crystal; space group; system; method; remark; result; experiment
trigonal F6HgK2; P-3m1, trigonal; -; HSE06; -; "calculated least direct gap 2.47 eV; calculated band gap with spin-orbit coupling 2.34 eV"; -
rhombohedral AgNi2PdSc4; R-3m, rhombohedral; -; r2SCAN; -; "interband ε2 (3 eV) 9.3; interband ε2 (5 eV) 9.5"; -
tetragonal CoGe4Ni3Ti4; I-42m, tetragonal; -; r2SCAN; -; volume 13.9 Å³/atom; -
triclinic AgF12Rh2; P-1, triclinic; -; r2SCAN+rVV10; -; "elastic constant (C24) 1.0 GPa; elastic constant (C25) -0.5 GPa; elastic constant (C26) -3.9 GPa; elastic constant (C34) 4.3 GPa; elastic constant (C35) 4.0 GPa; elastic constant (C36) -3.5 GPa"; -
w-indium nitride; -; -; HSE06; -; calculated band gap 0.67 eV; band gap 0.7 eV (wurtzite, 298 K, approximate)
YNiBN; P4/nmm; -; r2SCAN; -; "electrons per atom (filled shells, Y 4d) 1.7; band centre from the Fermi level (filled shells, Y 4d) -4.01 eV; electrons per atom (filled shells, Ni 3d) 8.7; band centre from the Fermi level (filled shells, Ni 3d) -2.55 eV; electrons per atom (filled shells, B 2p) 2.3; band centre from the Fermi level (filled shells, B 2p) -4.65 eV"; -
tetragonal magnesium orthotitanate (Mg2TiO4); P4_122, tetragonal; Ti on the Mg site, on the 4a site, fractional coordinates 0, 0.25, 0; r2SCAN with HSE06 band edges; -; emission width at 300 K (hole capture at charge +1) 0.64 eV; -
monoclinic Ba2HgO4Zn; P2/m, monoclinic; 1/1 superlattice; SevenNet-l3i5 (machine-learned potential); -; energy of formation -1.78 eV/atom; -
half-Heusler CoNbSb; F-43m, cubic; -; r2SCAN+SOC; -; spin magnetisation 0.22 T; -
tetragonal ordered Cd0.5Zn0.5Te; I-42d, tetragonal; -; r2SCAN and r2SCAN+rVV10; signs depend on the cell's orientation; "Pockels coefficient (r63) -4.62 pm/V; Pockels coefficient (r41) -4.56 pm/V"; -
orthorhombic vanadium(V) oxide (V2O5); Pnma, orthorhombic; -; HSE06; -; calculated least direct gap 3.72 eV; V2O5 (Pmmn): smallest direct gap 2.3 eV (powder, diffuse reflectance)
orthorhombic InS; Pnnm; Cr substituting for S, 1 in 16; HSE06; -; "calculated widest gap near the Fermi level 0.329 eV; calculated gap between filled and empty levels 0.157 eV; net spin moment of the cell 4 μB; largest spin moment on one atom 3.945 μB"; undoped InS (Pnnm): band gap 1.9 eV (single crystal, 300 K, optical measurements)